Computed values

Task: estimate the DFT (PBE) result for CaLaAsTe (No. 11).
Answer: volume 31.3 Å³ per atom

Q: What does revPBE+D3 give for fluorite-type SrCl₂?
A: The volume is 29.4 Å³ per atom.
Measurements on it find a volume of 28.23 Å³/atom (diffraction).